DFT results

LDA predicts that Sr(NO3)2 in Pa-3 has a volume of 12.0 Å³ per atom. Experiment gives it a volume of 13.23 Å³/atom (diffraction).
HSE06 gives orthorhombic Be1 Cl4 Mg1 in No. 63 a calculated least direct gap of 6.01 eV.
r2SCAN gives rhombohedral ordered CeSe₀.₅S₀.₅ in No. 166 a net magnetic moment of 0.00 μB per atom.
r2SCAN+SOC predicts that monoclinic Al1 Ca2 Tl3 in No. 8 has a calculated band gap of 0.00 eV.
r2SCAN+SOC gives holes in YMgTl in P-62m (remark: The undoped crystal's own electrons and holes change the coefficient by 10 μV/K or more up to 10²⁰ per cm³ at 300 K, up to 10²⁰ at 600 K and up to 10²¹ at 900 K, and the second set's often at heavier doping and lower temperature too. Those values, of which some even have their sign reversed, hang on the overlap, and on giving electrons and holes the same relaxation time. r2SCAN can close a real gap. HSE06 gives these bands no gap) a highest power factor over relaxation time (300 K) of 3.9 ×10¹⁰ W/(m K² s), a highest power factor over relaxation time (600 K) of 9.5 ×10¹⁰ W/(m K² s) and a highest power factor over relaxation time (900 K) of 13 ×10¹⁰ W/(m K² s).
r2SCAN with HSE06 band edges gives InAlAs₂(110) with a VGe₂ overlayer (remark: this method failed its lab check) an electron barrier of 0.62 eV and a hole barrier of 0.74 eV.
r2SCAN gives hexagonal B2 Co3 Er1 in No. 191 a unscreened plasma energy of free electrons of 3.52 eV, a least unscreened plasma energy over polarisations of 2.71 eV, a lowest plasmon of 13.86 eV, a plasmonic quality −ε1/ε2 at 633 nm of 0.06, a sunlight absorbed by an opaque piece of 44 % and a daylight through a 10 nm film of 26 %.
r2SCAN predicts that monoclinic SrAt₂·2H₂O in No. 15 has a mean Bader charge (Sr) of 1.65 e, a mean Bader charge (O) of -1.28 e, a mean Bader charge (H) of 0.59 e and a mean Bader charge (At) of -0.73 e.
r2SCAN+rVV10 shifted to the HSE06 gap predicts that orthorhombic Ag1 Ce1 Rb1 Se3 in No. 63 has a refractive index at 589 nm (along a) of 3.69, a refractive index at 589 nm (along b) of 2.75 and a refractive index at 589 nm (along c) of 3.84.
r2SCAN+rVV10 predicts that orthorhombic ordered RbI₀.₂₅Br₀.₇₅ in No. 65 has a mean Bader charge (Rb) of 0.83 e, a mean Bader charge (I) of -0.81 e and a mean Bader charge (Br) of -0.84 e.
r2SCAN+rVV10 gives triclinic Br8 Cl1 Nb2 in No. 2 a volume of 32.8 Å³ per atom.
r2SCAN+rVV10 predicts that the Sn(100)–Zr-terminated CaZrO₃(010) (orthorhombic perovskite structure) interface (remark: this method failed a lab check: a work of adhesion's change between two substrates) has a work of separation of 0.700 J/m², a work of adhesion (at most twice the metal's surface energy) of 0.697 J/m² and a contact angle of 80.0 degrees.